Computed values

Within r²SCAN, Ta2MnRu5B2 [P4/mbm] is found to have an E_above_hull of 0.0 meV atom⁻¹, a cohesive energy per atom of 6.81 eV atom⁻¹, a DOS(E_F) of 0.35 per eV per atom, a γ_bare of 8.3 mJ/(mol K²), a density of 12.32 g cm⁻³ and a formation energy per atom including spin-orbit coupling of -0.515 eV atom⁻¹. Within r2SCAN+rVV10, barium strontium calcium selenide (BaSr₂CaSe₄) [P2/m] is found to have a constant-volume heat capacity at 50 K of 86.4 J/(mol K), a constant-volume heat capacity at 100 K of 155.2 J/(mol K), a constant-volume heat capacity at 200 K of 186.4 J/(mol K), a constant-volume heat capacity at 298 K of 193.6 J/(mol K), a constant-volume heat capacity at 600 K of 198.4 J/(mol K) and a constant-volume heat capacity at 1000 K of 199.2 J/(mol K). Within r²SCAN, AuSn2 is found to have a volume change vs. the unreacted elements of 1.76 %, a formation enthalpy ΔH_f of -49.59 kJ/mol, an energy relative to competing phases of -12.39 kJ/mol, a Young's modulus of 70.400 GPa, a bulk modulus B of 67.3 GPa and a shear modulus of 26.5 GPa. Within r²SCAN, the Au-Al compound Au₂Al [Pnma] is found to have a constant-volume heat capacity at 50 K of 36.0 J/(mol K), a constant-volume heat capacity at 100 K of 55.8 J/(mol K), a constant-volume heat capacity at 200 K of 68.4 J/(mol K), a constant-volume heat capacity at 298 K of 71.7 J/(mol K), a constant-volume heat capacity at 600 K of 74.1 J/(mol K) and a constant-volume heat capacity at 1000 K of 74.4 J/(mol K). the La-Cu-Au compound La₂Cu₂Au₃ [Cmcm] was studied in r²SCAN, where its E_above_hull equals 43 meV atom⁻¹, its cohesive energy per atom equals 4.30 eV atom⁻¹, its DOS(E_F) equals 0.59 per eV per atom, its γ_bare equals 9.80 mJ/(mol K²), its density equals 10.84 g cm⁻³ and its formation energy per atom including spin-orbit coupling equals -0.619 eV atom⁻¹. the Ti-Ta-Nb compound TiTa₄Nb₃ [Pmmm] was studied in r²SCAN, where its E_above_hull equals 31 meV atom⁻¹, its cohesive energy per atom equals 6.95 eV atom⁻¹, its DOS(E_F) equals 1.31 per eV per atom, its γ_bare equals 24.72 mJ/(mol K²), its density equals 12.18 g cm⁻³ and its formation energy per atom including spin-orbit coupling equals 0.018 eV atom⁻¹. copper aluminum tin selenide (CuAlSnSe₄) [I4̄] was studied in r2SCAN+rVV10, where its constant-volume heat capacity at 50 K equals 61.6 J/(mol K), its constant-volume heat capacity at 100 K equals 112.7 J/(mol K), its constant-volume heat capacity at 200 K equals 151.2 J/(mol K), its constant-volume heat capacity at 298 K equals 163.1 J/(mol K), its constant-volume heat capacity at 600 K equals 171.5 J/(mol K) and its constant-volume heat capacity at 1000 K equals 173.6 J/(mol K). TiCo2PtAl2 [Amm2] was studied in PBEsol+DMFT, where its Sommerfeld constant equals 19.710 mJ/(mol K²). palladium gallium sulfide (Pd₂GaS₃) [Cm] was studied in PBEsol+DMFT, where its Sommerfeld constant equals 2.730 mJ/(mol K²). Within r2SCAN+rVV10, La₄GeTe₃ [I4/mmm] is found to have an E_above_hull of 23 meV atom⁻¹, a cohesive energy per atom of 5.25 eV atom⁻¹, a DOS(E_F) of 0.44 per eV per atom, a γ_bare of 8.24 mJ/(mol K²), a density of 6.34 g cm⁻³ and a formation energy per atom including spin-orbit coupling of -1.684 eV atom⁻¹. As measured, InBi (P4/nmm) has a volume of 29.88 Å³/atom (diffraction). Within r2SCAN+rVV10, the In-Bi compound InBi [P4/nmm] is found to have a volume V at T = 300 K of 30.85 Å³ per atom, a density at 300 K of 8.72 g cm⁻³, a static bulk modulus of 33 GPa, a bulk modulus B at 0 K of 33 GPa, a bulk modulus B at 300 K of 31 GPa and a heat capacity C_p at 300 K of 50.2 J/(mol K). the Ti-Ru-Ni-Al compound TiRuNiAl [F4̄3m] (with the lattice vectors of TiFeNiAl) was studied in PBEsol+DMFT, where its Sommerfeld constant equals 8.128 mJ/(mol K²). europium ruthenium germanide (EuRu₂Ge₂) [I4/mmm] was studied in r²SCAN, where its E_above_hull equals 0.0 meV atom⁻¹, its cohesive energy per atom equals 5.11 eV atom⁻¹, its DOS(E_F) equals 0.73 per eV per atom, its γ_bare equals 8.65 mJ/(mol K²) and its density equals 8.96 g cm⁻³. Within r²SCAN, Ti2V2Ir [I4/mmm] is found to have an E_above_hull of 54 meV atom⁻¹, a cohesive energy per atom of 5.65 eV atom⁻¹, a DOS(E_F) of 0.80 per eV per atom, a γ_bare of 9.35 mJ/(mol K²), a density of 8.86 g cm⁻³ and a formation energy per atom including spin-orbit coupling of -0.477 eV atom⁻¹. Within r²SCAN, zirconium niobium carbide (Zr₂NbC₂) [C2/m] is found to have an E_above_hull of 81 meV atom⁻¹, a cohesive energy per atom of 7.36 eV atom⁻¹, a DOS(E_F) of 0.47 per eV per atom, a γ_bare of 5.55 mJ/(mol K²) and a density of 6.69 g cm⁻³. Measurements on GaAs (F-43m) find a standard entropy of 64.1 J/(mol K) (298.15 K, adiabatic calorimetry). WZ GaAs was studied in PET-OMAD-S (machine-learned potential), where its absolute entropy at 298.15 K equals 68.00 J/(mol K). Within PET-OMAD-S (machine-learned potential), the Ru-Al-Sn compound Ru₂AlSn [P4/mmm] is found to have an isotropically averaged linear thermal expansion coefficient (TEC) at 300 K of 9.207 ×10⁻⁶ K⁻¹, a mode-averaged Grüneisen parameter at T = 300 K of 2.107, a constant-pressure heat capacity (Cp) at 300 K of 94.00 J/(mol K) and an absolute entropy at 298.15 K of 117.12 J/(mol K). Within r²SCAN, the Sr-Ni-Ir-Ga compound SrNiIr₂Ga₄ [R3̄m] is found to have an E_above_hull of 72 meV atom⁻¹, a cohesive energy per atom of 4.52 eV atom⁻¹, a DOS(E_F) of 0.40 per eV per atom, a γ_bare of 7.52 mJ/(mol K²), a density of 9.61 g cm⁻³ and a formation energy per atom including spin-orbit coupling of -0.505 eV atom⁻¹. the Ti-Co-Ni-Al compound Ti₂Co₅NiAl₄ [I4/mmm] was studied in PBEsol+DMFT, where its Sommerfeld constant equals 30.78 mJ/(mol K²). SrCu3Pd4O12 [Im-3] was studied in r2SCAN+U, where its E_above_hull equals 10 meV atom⁻¹, its DOS(E_F) equals 0.13 per eV per atom, its γ_bare equals 6.0 mJ/(mol K²) and its density equals 7.06 g cm⁻³. rubidium manganese oxide (Rb₂MnO₃) [Cmcm] was studied in r2SCAN+U, where its vibrational entropy S_vib at T = 50 K equals 22.8 J/(mol K), its vibrational entropy S_vib at T = 100 K equals 62.4 J/(mol K), its vibrational entropy S_vib at T = 200 K equals 124.8 J/(mol K), its vibrational entropy S_vib at T = 298 K equals 171.6 J/(mol K), its vibrational entropy S_vib at T = 600 K equals 265.8 J/(mol K) and its vibrational entropy S_vib at T = 1000 K equals 339.6 J/(mol K). Within r²SCAN, Ti₄SiN₂ [Cmcm] is found to have an E_above_hull of 49 meV atom⁻¹, a cohesive energy per atom of 6.14 eV atom⁻¹, a DOS(E_F) of 0.51 per eV per atom, a γ_bare of 8.40 mJ/(mol K²) and a density of 4.86 g cm⁻³. silver bismuth tin sulfide (AgBi₂SnS₅) [Cmc2₁] was studied in r2SCAN+rVV10, where its E_above_hull equals 96 meV atom⁻¹, its cohesive energy per atom equals 3.34 eV atom⁻¹, its DOS(E_F) equals 0.27 per eV per atom, its γ_bare equals 5.76 mJ/(mol K²), its density equals 6.24 g cm⁻³ and its formation energy per atom including spin-orbit coupling equals -0.265 eV atom⁻¹. praseodymium cobalt carbide (PrCoC₂) [Cc] was studied in r²SCAN, where its E_above_hull equals 0.0 meV atom⁻¹, its DOS(E_F) equals 0.16 per eV per atom, its γ_bare equals 1.48 mJ/(mol K²), its density equals 7.06 g cm⁻³ and its net magnetic moment excluding 4f moments equals 0.00 μB per formula unit. Measurements on CoCO3 (R-3c) find a standard entropy of 89 J/(mol K) (298 K). Within r2SCAN+U, spherocobaltite (CoCO₃) is found to have a vibrational entropy S_vib at T = 50 K of 2.5 J/(mol K), a vibrational entropy S_vib at T = 100 K of 15.0 J/(mol K), a vibrational entropy S_vib at T = 200 K of 46.5 J/(mol K), a vibrational entropy S_vib at T = 298 K of 73.5 J/(mol K), a vibrational entropy S_vib at T = 600 K of 137.0 J/(mol K) and a vibrational entropy S_vib at T = 1000 K of 192.5 J/(mol K). Within r²SCAN, barium rhodium oxide (Ba₃Rh₂O₉) [R3̄c] is found to have a constant-volume heat capacity at 50 K of 67 J/(mol K), a constant-volume heat capacity at 100 K of 140 J/(mol K), a constant-volume heat capacity at 200 K of 234 J/(mol K), a constant-volume heat capacity at 298 K of 281 J/(mol K), a constant-volume heat capacity at 600 K of 328 J/(mol K) and a constant-volume heat capacity at 1000 K of 342 J/(mol K). strontium gold gallium germanide (Sr₂Au₄GaGe₃) [P4̄m2] was studied in r²SCAN, where its E_above_hull equals 1 meV atom⁻¹, its cohesive energy per atom equals 3.73 eV atom⁻¹, its DOS(E_F) equals 0.38 per eV per atom, its γ_bare equals 9.0 mJ/(mol K²), its density equals 9.71 g cm⁻³ and its formation energy per atom including spin-orbit coupling equals -0.568 eV atom⁻¹. BaRh2SnGe [I4mm] was studied in r²SCAN, where its E_above_hull equals 6 meV atom⁻¹, its cohesive energy per atom equals 4.75 eV atom⁻¹, its DOS(E_F) equals 0.25 per eV per atom, its γ_bare equals 2.95 mJ/(mol K²), its density equals 7.74 g cm⁻³ and its formation energy per atom including spin-orbit coupling equals -0.736 eV atom⁻¹. the Ba-La-Mg-Pt compound BaLaMg₄Pt₂ [Amm2] was studied in r²SCAN, where its E_above_hull equals 28 meV atom⁻¹, its cohesive energy per atom equals 3.68 eV atom⁻¹, its DOS(E_F) equals 0.57 per eV per atom, its γ_bare equals 10.80 mJ/(mol K²), its density equals 6.40 g cm⁻³ and its formation energy per atom including spin-orbit coupling equals -0.640 eV atom⁻¹. the W-Mo-Al compound WMo₂Al [P4₂/mmc] was studied in r²SCAN, where its E_above_hull equals 10 meV atom⁻¹, its cohesive energy per atom equals 5.90 eV atom⁻¹, its DOS(E_F) equals 0.43 per eV per atom, its γ_bare equals 4.00 mJ/(mol K²), its density equals 10.99 g cm⁻³ and its formation energy per atom including spin-orbit coupling equals -0.188 eV atom⁻¹. Within r²SCAN, Ag₅Zn₈ alloyed with Au at 3 of 10 Ag positions is found to have a volume change vs. the unreacted elements of -0.857 %, a formation enthalpy ΔH_f of -0.0926 eV/atom and an energy relative to competing phases of 0.0070 eV/atom. the In-Ga-Sn compound In₄GaSn₂ [R3̄m] was studied in r²SCAN, where its cohesive energy per atom equals 2.63 eV atom⁻¹, its DOS(E_F) equals 0.45 per eV per atom, its γ_bare equals 7.49 mJ/(mol K²), its density equals 6.66 g cm⁻³ and its formation energy per atom including spin-orbit coupling equals 0.073 eV atom⁻¹.